{"compound": "Mn2AuCuN", "space_group": "P4/mmm, #123", "method": "GGA-PBEsol", "lattice parameter a [Å]": 3.881, "c [Å]": 3.954, "crystallographic density D_x [g/cc]": 10.72, "avg. NN distance r_NN [Å]": 2.109}
{"compound": "CdHg2ZnTe4", "space_group": "R3m, #160", "method": "GGA-PBEsol", "lattice parameter a [Å]": 4.528, "c [Å]": 44.38, "crystallographic density D_x [g/cc]": 6.887, "avg. NN distance r_NN [Å]": 2.746}
{"compound": "Ti5Si4", "space_group": "P41212", "system": "Hf substituting for Ti (14-fold site), 1 in 20", "method": "r²SCAN", "lattice parameter a [Å]": 6.711, "c [Å]": 12.20, "doped-site bond distance d_avg, averaged over the 14 nearest neighbours [Å]": 2.872, "volume change per atom [%]": 1.103}
{"compound": "Ba5YC6", "space_group": "C2/m", "system": "at 3 GPa", "method": "GGA-PBEsol", "lattice parameter a [Å]": 6.657, "b-axis length [Å]": 11.82, "c [Å]": 6.869, "crystallographic density D_x [g/cc]": 5.591, "avg. NN distance r_NN [Å]": 2.550, "shortest Ba–neighbor distance in the first coordination shell [Å]": 2.708}
{"compound": "calcite-type VBO3", "measured": "a = 4.573, c = 14.32 Å (diffraction)", "method": "vdW-DF-cx", "lattice parameter a [Å]": 4.614, "c [Å]": 14.396}
{"compound": "cubic SrNbO3", "measured": "a = 4.023 Å (cubic perovskite)", "method": "r²SCAN", "lattice parameter a [Å]": 4.038, "crystallographic density D_x [g/cc]": 5.762, "avg. NN distance r_NN [Å]": 2.186, "shortest Sr–neighbor distance in the first coordination shell [Å]": 2.856, "largest Sr–ligand distance in the first coordination shell [Å]": 2.856}
{"compound": "Sc4Au3In", "space_group": "R-3m, #166", "system": "(10-10) plane strained biaxially by -2%", "method": "r²SCAN", "lattice parameter a [Å]": 4.897, "c [Å]": 23.28, "crystallographic density D_x [g/cc]": 9.326, "avg. NN distance r_NN [Å]": 2.854, "shortest Sc–neighbor distance in the first coordination shell [Å]": 2.776, "largest Sc–ligand distance in the first coordination shell [Å]": 3.673}
{"compound": "Rh2Al3", "space_group": "I4/mmm, #139", "method": "r²SCAN", "lattice parameter a [Å]": 3.100, "c [Å]": 14.25, "crystallographic density D_x [g/cc]": 6.954, "avg. NN distance r_NN [Å]": 2.558, "shortest Rh nearest-neighbor distance [Å]": 2.534}
{"compound": "spinel ZnGa2O4", "space_group": "Fd-3m, #227", "measured": "a = 8.323 Å (spinel)", "method": "r²SCAN", "lattice parameter a [Å]": 8.348}
{"compound": "Zr3TiS8", "space_group": "R-3m, #166", "system": "under 3 GPa pressure", "method": "HSE06+D3", "lattice parameter a [Å]": 7.113, "c [Å]": 17.11, "crystallographic density D_x [g/cc]": 3.842, "avg. NN distance r_NN [Å]": 2.465, "shortest Zr–neighbor distance in the first coordination shell [Å]": 2.520, "largest Zr–ligand distance in the first coordination shell [Å]": 2.534}
{"compound": "Ti5Cu", "space_group": "Cmmm", "system": "Pt substituting for Cu, 1 in 6", "method": "r²SCAN", "lattice parameter a [Å]": 3.999, "b-axis length [Å]": 12.11, "c [Å]": 4.028, "doped-site bond distance d_avg, averaged over the 12 nearest neighbours [Å]": 2.839, "volume change per atom [%]": 0.546}
{"compound": "Ca2N", "space_group": "R-3m, #166", "measured": "a = 3.627, c = 18.972 Å (298 K, diffraction)", "method": "optB86b-vdW", "lattice parameter a [Å]": 3.569, "c [Å]": 18.969}
{"compound": "KNiRhCl6", "space_group": "P-31m", "method": "r2SCAN+rVV10", "lattice parameter a [Å]": 6.176, "c [Å]": 13.41, "crystallographic density D_x [g/cc]": 3.098, "avg. NN distance r_NN [Å]": 2.428}
{"compound": "pyrochlore NaTaO3", "measured": "NaTaO3 (perovskite type, Pnma): density 7.119 g/cm³ (X-ray cell volume)", "method": "r²SCAN", "lattice parameter a [Å]": 10.41, "crystallographic density D_x [g/cc]": 5.924, "avg. NN distance r_NN [Å]": 2.109}
{"compound": "cubic TiAl3", "measured": "a = 3.967 Å (metastable L1_2, AuCu3 type, made by mechanical alloying); TiAl3 (I4/mmm): density 3.4 g/cm³", "method": "r²SCAN", "lattice parameter a [Å]": 3.954, "crystallographic density D_x [g/cc]": 3.460, "avg. NN distance r_NN [Å]": 2.796}
{"compound": "ZnSO4·7H2O", "space_group": "P2_12_12_1, #19", "method": "PBE+D3", "lattice parameter a [Å]": 6.690, "b-axis length [Å]": 11.852, "c [Å]": 12.027}